Computed values

* ZrBeO3 [R-3c, No. 167], temperature: 300: r²SCAN κL along c at 300 K (r2SCAN-BTE) 13.46 W/(m K)
* wurtz-kesterite FeAg2SiS4: r²SCAN and HSE06 static k value 8.2
* SnIn3Rb3O8 [R-3m, No. 166]: r²SCAN in-plane (ab) hole effective mass 2.6 m_e, mh* (∥ c) 6.9 m_e
* CdHg4SeTe4 [R3m], +1.5% biaxial strain in the (11-20) plane: SevenNet-l3i5 (machine-learned potential) (remark: without LO-TO splitting) highest Γ-point phonon frequency 161 1/cm
* HgCs2GeTe4 [I-42m, No. 121]: r²SCAN+rVV10 electron band mass 0.37 m_e
* PaInTl2Cl8 [P2/m, No. 10]: r²SCAN+rVV10 hull distance 100 meV/atom, cohesive energy of the solid 3.67 eV/atom, density 4.41 g/cm3, formation energy E_f calculated with spin–orbit coupling (SOC) -1.591 eV/atom
* UNa5S5 [C2/m, No. 12]: r²SCAN E_form -1.50 eV/atom
* amorphous 75SiO2·25La2O3: r²SCAN (remark: a learned potential made the glass) low-frequency dielectric constant 12.398
* SnScRbTe3 [P2_1/m, No. 11]: r²SCAN+rVV10 per-atom electron population of the occupied Sn(5p) states 2.2, per-atom electron population of the occupied Te(5s) states 1.8, band center ε_5s − E_VBM of occupied Te states -10.98 eV, per-atom electron population of the occupied Te(5p) states 4.7, band center ε_5p − E_VBM of occupied Te states -2.40 eV
* Ni2ZrP2(001) surface [I4/mmm, No. 139], a half layer of Zr termination above P: r²SCAN azimuthally averaged tensile surface stress 0.3 N/m
* Bi2Pd9V [P4/mmm, No. 123]: r²SCAN cell volume per atom 16.4 Å³/atom
* Cs2TmLuO4 [P-3m1]: r²SCAN in-plane (ab) hole effective mass 3.9 m_e, mh* (∥ c) 1.8 m_e
* MnOF [P4_12_12, No. 92], at 300 K: r²SCAN+U lattice thermal conductivity 12 W/(m K), lattice thermal conductivity without isotope scattering 12 W/(m K), phonon thermal conductivity κph in grains of size 100 nm 8.6 W/(m K), thermal diffusivity due to phonons 3.9 mm²/s, constant-volume heat capacity 3.05 MJ/(m³ K), Cv-weighted anharmonic phonon linewidth as % of frequency 1.6
* SrTcBr6 [C2/m]: r²SCAN+rVV10 hull distance 62 meV/atom, cohesive energy of the solid 3.39 eV/atom, density 4.38 g/cm3
* Bi3Zr5 [P6_3/mcm, No. 193]: r²SCAN+rVV10 (remark: the magnetic order is undecided) net magnetic moment μ 0.17 μB per atom
* 2H delafossite silver cobaltite, at 600 K: r²SCAN+U median vg of heat-carrying phonons along the κ_max direction 3.7 km s⁻¹, median lifetime of heat-carrying phonons along the direction of highest thermal conductivity 6.9 ps
* ZnNi2Fe [Cmmm, No. 65]: r²SCAN DOS(EF) 0.46 per eV per atom
* Bi3AlPd12 [P4/mmm, No. 123]: r²SCAN average imaginary part of the interband relative permittivity (800–2500 nm) 37
* C12H12Br4N2O4 [C2/c, No. 15]: r²SCAN+rVV10 principal EFG component Vzz at the N site -10.4 ×10²¹ V/m², asymmetry parameter η of the N EFG tensor 0.05, modulus of the nitrogen nuclear quadrupole coupling e²Qq/h 5.13 MHz, highest NQR transition frequency for N 3.91 MHz
* UNa3I2Br6 [C2/m, No. 12]: r²SCAN+U unsigned on-site spin magnetic moment (U, w/ SOC) 1.21 μB, net spin magnetisation including spin-orbit coupling 0.95 μB per formula unit
* Zn3RuY4 [P4/mmm, No. 123]: r²SCAN L* 75, a* coordinate in CIELAB color space 0.00, CIELAB b* 4, chroma in the CIE L*a*b* colour space 4
* Ti6Bi7BaO24 [P1, No. 1]: HSE calculated direct band gap 1.16 eV, calculated SOC-corrected band gap 0.87 eV
* Fm-3m RbF(100) on R-3m Ba2NF(10-14): r²SCAN+rVV10 interfacial work of separation 0.628 J/m², minimum interfacial distance 2.74 Å, interface dipole -0.981 eV
* amorphous 69.8ZnO·26GeO2·4.2Ga2O3: r²SCAN+rVV10 (remark: a learned potential made the glass) harmonic specific heat at 100 K 0.234 kJ/(kg K), harmonic specific heat at 150 K 0.330 kJ/(kg K), harmonic specific heat at 200 K 0.402 kJ/(kg K), harmonic specific heat at 250 K 0.456 kJ/(kg K), harmonic specific heat at 300 K 0.497 kJ/(kg K), harmonic specific heat at 400 K 0.549 kJ/(kg K)
* GeSi5 [P-3m1, No. 164], -1% uniaxial strain along [0001]: GGA-PBEsol strain energy per atom 1.113 meV/atom, tension-positive uniaxial stress -1.727 GPa
* wurtzite GaN [P63mc], Li on Ga's site next to a vacancy of N: HSE (remark: shallow levels aren't counted) upper limit of the stable charge-state range 1 e, q_min (most negative stable charge) -1 e
* antimonselite (diantimony triselenide): r²SCAN+rVV10 a-axis length 12.04 Å, b-axis lattice constant 3.994 Å, lattice parameter c 11.56 Å, density 5.742 g/cm3, average nearest-neighbor distance 2.651 Å; vs observed: a = 11.77, b = 3.962, c = 11.62 Å (diffraction, on the paper's own axes), density 5.81 g/cm³ (300 K)
* AgZn6Al5 [C2/m]: r²SCAN elastic stiffness constant C11 124 GPa, elastic stiffness constant C12 81.3 GPa, elastic stiffness constant C13 75.9 GPa, elastic stiffness constant C22 128 GPa, elastic stiffness constant C23 52.6 GPa, elastic stiffness constant C33 144 GPa
* Ni7Sr9O21 [R-3c, No. 167]: r²SCAN+U rigidity modulus 61.3 GPa, Young's modulus E 157 GPa, Poisson ratio (ν) 0.28, density 5.49 g/cm3, B 115 GPa, universal anisotropy index (5G_V/GR + KV/KR − 6) 0.26
* CrMoW6 [Cmmm, No. 65]: r²SCAN magnetic moment on the molybdenum atom 0.07 μB, magnetic moment on the chromium atom 0.45 μB
* NbLi4O4 [I4/m, No. 87]: r²SCAN absorption cross section per unit volume of a small sphere in water from 400 to 700 nm 33 μm²/μm³, absorption cross section per unit volume of a small sphere in water from 700 to 1350 nm 0.76 μm²/μm³
* Ru (0001) (P6_3/mmc) with a LaMg (111) (Pm-3m) overlayer, lattice match 2: r²SCAN+rVV10 interfacial work of separation 3.24 J/m², minimum interfacial distance 2.41 Å, ΔΦ (film relative to the substrate) -2.80 eV